Simulation summary

r2SCAN+U gives O11 V6 in Cmcm a density of 4.29 g/cm³. r2SCAN+U predicts that Bi1 Cr4 Cu3 O12 in Im-3 has a magnetic moment of 0.30 μB per atom. Experimentally, Bi1 Cr4 Cu3 O12 (A-site ordered quadruple perovskite, low-temperature charge-disproportionated phase, C2/m) has a saturation moment per atom of 0.25 μB (powder, SQUID magnetometry). r2SCAN with HSE06 band edges gives a film of ZrSi2 on Si(110), with Y segregation (remark: this method failed its lab check) an electron barrier of 0.50 eV and a hole barrier of 0.61 eV. r2SCAN+rVV10 predicts that Fe1 Se2 V1 in P-4m2 (at a temperature of 300 K) has a frequency below which heat is carried in 100 nm grains (50%) of 62 cm-1 and a frequency below which heat is carried in 100 nm grains (90%) of 152 cm-1. HSE06+D3 gives C7H9NO2Se in P1 a calculated smallest direct gap of 5.221 eV. r2SCAN meta-GGA gives In1 Ir1 Y2 in P4/mmm a formation energy of -0.76 eV per atom. r2SCAN meta-GGA gives TiNbV in P4/nmm a resistivity times mean free path along worst axis of 32.9 ×10⁻¹⁶ Ω m². GGA-PBEsol predicts that Ag1 Au2 Bi3 In2 in C222 has a formation energy of 0.05 eV per atom. r2SCAN+SOC gives holes in As3 Ca2 Zn2 in C2/m (remark: The undoped crystal's own electrons and holes change the coefficient by 10 μV/K or more up to 10¹⁸ per cm³ at 600 K and up to 10¹⁹ at 900 K, and the second set's often at heavier doping and lower temperature too. Those values hang on the gap, and on giving electrons and holes the same relaxation time. r2SCAN usually makes a gap too narrow. HSE06 gives these bands a gap of 0.80 eV) a Seebeck coefficient at 600 K (doping 1e+18 per cm³) of 358 μV/K, a Seebeck coefficient at 600 K (doping 1e+19 per cm³) of 354 μV/K, a Seebeck coefficient at 600 K (doping 1e+20 per cm³) of 164 μV/K and a Seebeck coefficient at 600 K (doping 1e+21 per cm³) of 27 μV/K. r2SCAN meta-GGA predicts that In1 La1 Mg1 Sr1 in P4mm has a field gradient Vzz (Sr) of -1.65 ×10²¹ V/m², a field gradient's asymmetry (Sr) of 0.00, a quadrupole coupling size (Sr) of 12.2 MHz, a highest NQR line (Sr) of 2.03 MHz, a field gradient Vzz (La) of 4.43 ×10²¹ V/m² and a field gradient's asymmetry (La) of 0.00. r2SCAN meta-GGA gives C1 Nb2 in P-3m1 (+2.4% biaxial strain in (10-10), no Poisson relaxation) a lowest optical phonon at the zone centre (negative if imaginary) of 136.1 cm⁻¹. r2SCAN+U+rVV10 predicts that Br4 Cl2 Cs2 V1 in Fmmm has an electron mass (along a) of 2.0 m_e, an electron mass (along b) of 2.4 m_e and an electron mass (along c) of 5.3 m_e.